Simulation summary

Task: estimate the DFT-PBEsol result for Mg3NF3 in Pm-3m.
Answer: computed band gap 3.71 eV

Task: estimate the DFT-HSE06 result for SrHgOS in P6_3mc.
Answer: computed band gap 1.85 eV

Q: What does r²SCAN+D4 give for S4O5F8 in P1?
A: The computed band gap is 4.30 eV.

Task: estimate the PBE0@PBE result for MgSiS3 in R-3.
Answer: computed band gap 3.23 eV

Q: What does HSE06@PBE give for wurtzite MgS in P6_3mc?
A: The computed band gap is 4.49 eV.

Task: estimate the HSE06@PBE result for GaAl2N3 in I4/mmm (+1% [100] uniaxial strain).
Answer: computed band gap 3.88 eV
Experiment gives GaAl2N3 (alloy, P63mc) a band gap of 4.87 eV (film, optical transmittance and reflectance).

Task: estimate the DFT-r2SCAN result for Sr4CuZnW2O12 in P4/m.
Answer: computed band gap 0.31 eV

Task: estimate the GFN1-xTB (tight binding) result for wurtzite SiGe (+3.6% biaxial (0001) strain at constant perpendicular cell length).
Answer: computed band gap 0.43 eV
In the lab, Si0.5Ge0.5 (alloy, amorphous) shows an optical gap of 1.43 eV (film, hydrogenated a-Si,Ge:H, about 50 at.% Ge, magnetron sputtered, Tauc plot).

Q: What does r²SCAN+rVV10 give for NaLiS in P4/nmm?
A: The computed band gap is 3.90 eV.

Task: estimate the DFT-r2SCAN result for CoTcO3 in R3.
Answer: computed band gap 0.47 eV

Task: estimate the DFT-HSE06 result for BeB2O4 in R-3.
Answer: computed band gap 9.61 eV

Task: estimate the DFT-HSE06 result for Li2Mg(CO3)2 in P-1.
Answer: computed band gap 7.15 eV

Task: estimate the DFT-r2SCAN result for Mg2RuH2 in I4/mmm.
Answer: computed band gap 0.11 eV

Task: estimate the DFT-PBEsol result for MgO in Fm-3m (+3% shear strain between [110] and [001]).
Answer: computed band gap 4.51 eV
Experiment gives unstrained MgO (rock-salt, Fm-3m) a band gap of 8.0 eV (approximate value).

Task: estimate the DFT-HSE06 result for LiB3O5 in P1.
Answer: computed band gap 8.47 eV
As measured, LiB3O5 (Pna21) has a band gap of 7.75 eV (298 K, direct).

Task: estimate the r²SCAN+rVV10 result for NbAsTe in Immm.
Answer: computed band gap 0.00 eV

Task: estimate the DFT-HSE06 result for ThSiN3 in P2_1/c.
Answer: computed band gap 1.60 eV

Q: What does DFT-HSE06 give for T2-MgAl2C2 (under biaxial strain of -1.6% in the (11-20) plane)?
A: The computed band gap is 2.45 eV.

Task: estimate the DFT-HSE06 result for K2BiGaF6 in P2/m.
Answer: computed band gap 0.66 eV

Task: estimate the DD-r²SCANH with spin-orbit coupling result for KGa5Sn8O16 in I-4.
Answer: computed band gap 4.34 eV

Q: What does PBE+rVV10L give for W2TaSi6 in Fmmm?
A: The computed band gap is 0.00 eV.

Q: What does DFT-HSE06 give for LiAcSiO4 in I-4?
A: The computed band gap is 6.65 eV.

Task: estimate the r²SCAN+U result for NaLiCrO3 in Cc.
Answer: computed band gap 1.89 eV

Q: What does DFT-HSE06 give for Sn5N2Se10 in I-4?
A: The computed band gap is 2.48 eV.